Computed values

r2SCAN gives Zr2Fe2Rh2GaAl in P-4m2 an energy above the convex hull of 137 meV/atom, a cohesive energy (E$_{coh}$) of 5.32 eV atom⁻¹, a density of states at the Fermi energy of 0.38 per eV per atom, a γ$_{bare}$ of 7.12 mJ/(mol K²) and a mass per unit volume of 8.12 g/cc.
r2SCAN+rVV10 gives YCaTe$_2$ in #166 an energy above the convex hull of 29 meV/atom, a cohesive energy (E$_{coh}$) of 4.62 eV atom⁻¹, a density of states at the Fermi energy of 0.42 per eV per atom, a γ$_{bare}$ of 3.92 mJ/(mol K²), a mass per unit volume of 5.30 g/cc and a ΔH$_f$ (incl. SOC) of -1.714 eV atom⁻¹.
r2SCAN gives CrCoAs in P-62m an energy above the convex hull of 47 meV/atom, a cohesive energy (E$_{coh}$) of 3.92 eV atom⁻¹, a density of states at the Fermi energy of 0.37 per eV per atom, a γ$_{bare}$ of 2.61 mJ/(mol K²) and a mass per unit volume of 7.74 g/cc.
r2SCAN gives Zn$_4$Pt$_{13}$La$_6$ in #229 an energy above the convex hull of 0.0 meV/atom, a cohesive energy (E$_{coh}$) of 5.57 eV atom⁻¹, a density of states at the Fermi energy of 0.43 per eV per atom, a γ$_{bare}$ of 23.5 mJ/(mol K²), a mass per unit volume of 13.13 g/cc and a ΔH$_f$ (incl. SOC) of -1.037 eV atom⁻¹.
r2SCAN predicts that Pd$_2$La$_4$N in #12 has an energy above the convex hull of 40 meV/atom, a cohesive energy (E$_{coh}$) of 5.00 eV atom⁻¹, a density of states at the Fermi energy of 0.68 per eV per atom, a γ$_{bare}$ of 11.27 mJ/(mol K²) and a mass per unit volume of 7.35 g/cc.
r2SCAN gives Rh$_6$CrSc in #123 an energy above the convex hull of 17 meV/atom, a cohesive energy (E$_{coh}$) of 5.40 eV atom⁻¹, a density of states at the Fermi energy of 0.91 per eV per atom, a γ$_{bare}$ of 17.20 mJ/(mol K²) and a mass per unit volume of 10.46 g/cc.
r2SCAN predicts that Ni$_5$Si$_2$ in #66 has an energy above the convex hull of 45 meV/atom, a cohesive energy (E$_{coh}$) of 5.09 eV atom⁻¹, a density of states at the Fermi energy of 0.49 per eV per atom, a γ$_{bare}$ of 8.12 mJ/(mol K²) and a mass per unit volume of 7.66 g/cc. Experimentally, Ni5Si2 (hexagonal, P321) has a density of 7.58 g/cm³.
r2SCAN+rVV10 predicts that Y3SbAs2 in P-3m1 has an energy above the convex hull of 18 meV/atom, a cohesive energy (E$_{coh}$) of 5.33 eV atom⁻¹, a density of states at the Fermi energy of 0.11 per eV per atom, a γ$_{bare}$ of 1.62 mJ/(mol K²), a mass per unit volume of 5.72 g/cc and a ΔH$_f$ (incl. SOC) of -1.673 eV atom⁻¹.
r2SCAN gives InCuZr in #216 an energy above the convex hull of 6 meV/atom, a cohesive energy (E$_{coh}$) of 4.33 eV atom⁻¹, a density of states at the Fermi energy of 0.04 per eV per atom, a γ$_{bare}$ of 0.27 mJ/(mol K²) and a mass per unit volume of 7.51 g/cc.
r2SCAN predicts that BaAgInSn2 in I-4m2 has an energy above the convex hull of 35 meV/atom, a cohesive energy (E$_{coh}$) of 3.20 eV atom⁻¹, a density of states at the Fermi energy of 0.20 per eV per atom, a γ$_{bare}$ of 2.35 mJ/(mol K²), a mass per unit volume of 6.81 g/cc and a ΔH$_f$ (incl. SOC) of -0.436 eV atom⁻¹.
r2SCAN gives Ni$_2$Hf$_2$Si$_3$ in #63 an energy above the convex hull of 52 meV/atom, a cohesive energy (E$_{coh}$) of 5.91 eV atom⁻¹, a density of states at the Fermi energy of 0.36 per eV per atom, a γ$_{bare}$ of 5.88 mJ/(mol K²), a mass per unit volume of 9.26 g/cc and a ΔH$_f$ (incl. SOC) of -0.758 eV atom⁻¹.
r2SCAN+rVV10 predicts that AmSe$_2$At$_2$ in #2 has an energy above the convex hull of 106 meV/atom, a density of states at the Fermi energy of 0.52 per eV per atom, a γ$_{bare}$ of 6.20 mJ/(mol K²), a mass per unit volume of 7.56 g/cc and a ΔH$_f$ (incl. SOC) of -0.833 eV atom⁻¹.
r2SCAN predicts that UB12 in Fm-3m has an energy above the convex hull of 0.0 meV/atom, a cohesive energy (E$_{coh}$) of 6.41 eV atom⁻¹, a density of states at the Fermi energy of 0.24 per eV per atom, a γ$_{bare}$ of 7.4 mJ/(mol K²), a mass per unit volume of 5.91 g/cc and a ΔH$_f$ (incl. SOC) of -0.287 eV atom⁻¹. In experiments on it, the Sommerfeld coefficient is 20 mJ/(mol K²), the density is 5.82 g/cm³ (UB12 type, theoretical (X-ray) density) and the formation enthalpy is -433.2 kJ/mol (298 K).
r2SCAN predicts that In$_3$AuSr$_2$ in #69 has an energy above the convex hull of 52 meV/atom, a cohesive energy (E$_{coh}$) of 3.00 eV atom⁻¹, a density of states at the Fermi energy of 0.40 per eV per atom, a γ$_{bare}$ of 5.70 mJ/(mol K²), a mass per unit volume of 6.93 g/cc and a ΔH$_f$ (incl. SOC) of -0.638 eV atom⁻¹.
r2SCAN predicts that Pt$_3$Ni in #25 has an energy above the convex hull of 93 meV/atom, a cohesive energy (E$_{coh}$) of 5.43 eV atom⁻¹, a density of states at the Fermi energy of 1.12 per eV per atom, a γ$_{bare}$ of 10.60 mJ/(mol K²), a mass per unit volume of 18.41 g/cc and a ΔH$_f$ (incl. SOC) of -0.002 eV atom⁻¹.
r2SCAN predicts that V$_2$TaC in #63 has an energy above the convex hull of 56 meV/atom, a cohesive energy (E$_{coh}$) of 6.67 eV atom⁻¹, a density of states at the Fermi energy of 0.36 per eV per atom, a γ$_{bare}$ of 3.40 mJ/(mol K²), a mass per unit volume of 10.39 g/cc and a ΔH$_f$ (incl. SOC) of -0.438 eV atom⁻¹.
r2SCAN predicts that GaZn$_2$LaGe in #129 has an energy above the convex hull of 0.0 meV/atom, a cohesive energy (E$_{coh}$) of 3.30 eV atom⁻¹, a density of states at the Fermi energy of 0.16 per eV per atom, a γ$_{bare}$ of 1.90 mJ/(mol K²) and a mass per unit volume of 7.02 g/cc.
r2SCAN+rVV10 predicts that Tl2RhCl6 in R-3 has an energy above the convex hull of 23 meV/atom, a cohesive energy (E$_{coh}$) of 3.08 eV atom⁻¹, a density of states at the Fermi energy of 0.54 per eV per atom, a γ$_{bare}$ of 11.52 mJ/(mol K²), a mass per unit volume of 5.49 g/cc and a ΔH$_f$ (incl. SOC) of -0.999 eV atom⁻¹.
r2SCAN gives NiAuSn in F-43m an energy above the convex hull of 66 meV/atom, a cohesive energy (E$_{coh}$) of 3.87 eV atom⁻¹, a density of states at the Fermi energy of 0.50 per eV per atom, a γ$_{bare}$ of 3.54 mJ/(mol K²), a mass per unit volume of 11.47 g/cc and a ΔH$_f$ (incl. SOC) of -0.095 eV atom⁻¹.
r2SCAN gives Cr2BeB2 in P4/mbm an energy above the convex hull of 0.0 meV/atom, a cohesive energy (E$_{coh}$) of 4.99 eV atom⁻¹, a density of states at the Fermi energy of 0.31 per eV per atom, a γ$_{bare}$ of 3.70 mJ/(mol K²) and a mass per unit volume of 5.42 g/cc.
r2SCAN gives AlZn$_2$Fe$_6$ in #12 an energy above the convex hull of 99 meV/atom, a cohesive energy (E$_{coh}$) of 3.84 eV atom⁻¹, a density of states at the Fermi energy of 0.52 per eV per atom, a γ$_{bare}$ of 11.07 mJ/(mol K²) and a mass per unit volume of 7.35 g/cc.
r2SCAN gives U$_3$ThS$_4$ in #65 an energy above the convex hull of 0.0 meV/atom, a cohesive energy (E$_{coh}$) of 6.10 eV atom⁻¹, a density of states at the Fermi energy of 0.55 per eV per atom, a γ$_{bare}$ of 10.40 mJ/(mol K²), a mass per unit volume of 9.96 g/cc and a ΔH$_f$ (incl. SOC) of -1.808 eV atom⁻¹.
r2SCAN predicts that Sc11Ag4In9 in Cmmm has an energy above the convex hull of 23 meV/atom, a cohesive energy (E$_{coh}$) of 3.69 eV atom⁻¹, a density of states at the Fermi energy of 0.58 per eV per atom, a γ$_{bare}$ of 32.9 mJ/(mol K²) and a mass per unit volume of 6.28 g/cc.
r2SCAN predicts that Cd$_2$BiAg$_3$O$_6$ in #12 has an energy above the convex hull of 0.0 meV/atom, a cohesive energy (E$_{coh}$) of 3.31 eV atom⁻¹, a density of states at the Fermi energy of 0.04 per eV per atom, a γ$_{bare}$ of 1.2 mJ/(mol K²), a mass per unit volume of 7.52 g/cc and a ΔH$_f$ (incl. SOC) of -0.767 eV atom⁻¹.